orthorhombic holmium orthochromite, at a temperature of 600 K / r2SCAN+U / median free path (heat carriers): 37 nm / median speed (heat carriers): 3.1 km/s / median lifetime (heat carriers): 11 ps
monoclinic Sc₆BTe₅ (space group C2/m) / DFT-r2SCAN / shear modulus: 37.5 GPa / Young's modulus: 93.2 GPa / Poisson ratio: 0.24 / density: 5.27 g/cm³ / hydrostatic bulk modulus: 60.0 GPa / universal anisotropy index: 0.05
FrRbTeF6 (space group P3) / DFT-r2SCAN / electron mass (in the ab plane): 20 m_e / electron mass (along c): 1.4 m_e
3R-WS2 (space group R3m), -0.5% uniaxial strain along [11-20] / rev-vdW-DF2 (remark: without LO-TO splitting) / top optical phonon: 426 cm⁻¹ [measured: WS2 (P63/mmc): highest zone-centre phonon 438 cm⁻¹ (at 300 K, by infrared reflectance, on a pressed pellet)]